r²SCAN gives orthorhombic La3Ni4As4 (Immm) a spectral reflectance R(λ) at 450 nm of 39 %, a spectral reflectance R(λ) at 550 nm of 43 %, a spectral reflectance R(λ) at 633 nm of 44 % and a spectral reflectance R(λ) at 650 nm of 44 %.
r²SCAN gives orthorhombic CaY2Ge4O12 (Cmme) (at 600 kelvin) a heat-carrier mean free path (median) of 11 nm, a κ-weighted median phonon speed of 3.0 km/s and a median lifetime of heat-carrying phonons of 3.5 ps.
HSE predicts that orthorhombic BaMgF4 (Cmcm) has a calculated VBM–CBM gap of 9.41 eV. In the lab, BaMgF4 (Cmc21) shows an optical gap of 9.5 eV (absorption onset from transmission and excitation spectra).
GGA-PBEsol gives trigonal BaMoPO6 (P312) (remark: not the ground state) an atomic volume of 13.5 Å³/atom.
r²SCAN gives monoclinic SrMoO4 (C2/m) a formation energy per atom of -2.67 eV atom⁻¹. In experiments on SrMoO4 (tetragonal, I41/a), the formation enthalpy is -1559 kJ/mol, or -2.693 eV/atom.
r2SCAN+rVV10 with HSE06 band edges predicts that N(Se) in monoclinic Ag2CdGeTe2Se2 (C2) (optimal growth conditions for forming the defect) has an E_form at the VBM (q = 0) of 3.25 eV and an E_form at the VBM (q = -1) of 3.35 eV.
HSEsol gives the cubic MnRhTe(110) surface (F-43m) (slab thickness = 10.7 Å) a net spin moment of 1.38 μ_B/atom.
r²SCAN gives FeIr2Ge4 (C2/m) a Fe 3d PDOS at E_F (states/eV/Fe atom) of 0.46, an Ir 5d PDOS at E_F (states/eV/Ir atom) of 0.27, a Ge 4s PDOS at E_F (states/eV/Ge atom) of 0.026 and a Ge 4p PDOS at E_F (states/eV/Ge atom) of 0.23.
r2SCAN with HSE06 band edges predicts that Lu(Ta) in M-type LuTaO4 (C2/c) (remark: further charges may be stable) has a PL band width W(300 K) for electron capture by the -1 state of 0.61 eV.
r2SCAN with HSE06 band edges gives Ti(i) in B-Ta2O5 (optimal growth conditions for forming the defect) an E_form at the VBM (q = +4) of -13.70 eV, an E_form at the VBM (q = +3) of -10.26 eV, an E_form at the VBM (q = +2) of -6.51 eV, an E_form at the VBM (q = +1) of -2.52 eV, an E_form at the VBM (q = 0) of 1.67 eV and an E_form at the VBM (q = -1) of 6.41 eV.
r2SCAN+rVV10 predicts that triclinic TlHg2PdBr8 (P-1) has a formation energy per atom of -0.48 eV atom⁻¹.
r2SCAN+U predicts that monoclinic YCu3V4O12 (C2/m) has a magnetic polarization J of 0.12 T and a degree of spin polarisation at the Fermi energy of 100 %.
r²SCAN predicts that orthorhombic Rh7Sn3B2 (Cmmm) has a ħω_p of 2.13 eV, a v_F,rms of 2.72 ×10⁵ m/s, a resistivity–mean free path product (ρλ) of 32.2 ×10⁻¹⁶ Ω m², an ω_p,min of 1.49 eV, a largest intraband plasma frequency of 2.68 eV and a product of resistivity and electron mean free path along the most favourable axis of 22.6 ×10⁻¹⁶ Ω m².
r²SCAN predicts that triclinic MgCd3(SeO3)4 (P-1) has a formation energy per atom of -1.30 eV atom⁻¹.
r²SCAN predicts that tetragonal CaPt2AlSn (P4/nmm) has an elastic tensor component C11 of 114 GPa, an elastic tensor component C12 of 77.3 GPa, an elastic tensor component C13 of 107 GPa, an elastic tensor component C33 of 161 GPa, an elastic tensor component C44 of 36.2 GPa and an elastic tensor component C66 of 9.6 GPa.
WC predicts that the (110) surface of Nb2Ru3Al (P4/mmm) (6.6 Å film) (remark: doubtful) has an electronic density of states near the Fermi level (within about 0.2 eV) of 0.671 states/eV per atom.